Simulation summary

With DFT (r2SCAN), we obtain for HfZrGa (Fmmm, #69) a resistivity times mean free path along worst axis of 20.0 ×10⁻¹⁶ Ω m².

Calculations on SrGaAsO (P63mc) with DFT (r2SCAN) yield a rms displacement along one axis at 298 K (Sr) of 0.095 Å, a rms displacement along one axis at 298 K (Ga) of 0.089 Å, a rms displacement along one axis at 298 K (As) of 0.087 Å and a rms displacement along one axis at 298 K (O) of 0.096 Å.

With MACE-MPA-0 (machine-learned potential), we obtain for antiperovskite Sr3SnO (Pm-3m, #221) (ε_biax = -1.2% in the (001) plane) a lowest optical phonon at the zone centre (negative if imaginary) of 76.99 cm⁻¹.

Calculations on C15 TmPt2 with DFT (r2SCAN) yield a volume of 18.2 Å³ per atom. Measurements on it find a volume of 17.97 Å³/atom (diffraction).

With r²SCAN+rVV10 with HSE06 band edges, we obtain for F(Se) in InSbSe (Pm, #6) (Wyckoff site 1b, x = 0.08, y = 0.5, z = 0.81, growth conditions minimizing the defect formation energy) a formation energy with Fermi level in mid gap of 1.28 eV.

With MACE-MPA-0 (machine-learned potential), we obtain for NbCo4Al (F-43m, #216) a volume of 12.2 Å³ per atom.

Calculations on NiSi2 (Cmcm, #63) with DFT (r2SCAN) yield a density of 4.31 g/cm³, a cohesive energy of 4.66 eV/atom and a states at Fermi level of 0.268 per eV per atom. In the lab, NiSi2 (C1 (CaF2 type), Fm-3m) shows a density of 4.84 g/cm³.

With r²SCAN+U+rVV10 shifted to the HSE06 gap, we obtain for RbMgCoCl5 (C2/c) an onset of direct absorption at 1 per μm of 4.81 eV, a computed onset above band gap of 0.02 eV, an onset of direct absorption at 10 per μm of 4.87 eV, a direct absorption at 589 nm of 0.00 per μm and an efficiency of an ideal solar cell 0.5 μm thick by direct absorption of 0.0 %.